Experimental results

Q: What volume of the conventional unit cell has been measured for TiNi3 (D0_24, P63/mmc, 16 atoms per cell)?
A: 187.2 Å³.

Q: What volume of the conventional unit cell has been measured for C5H5O3 (P-1, 26 atoms per cell, 296 K, diffraction)?
A: 242.2 Å³.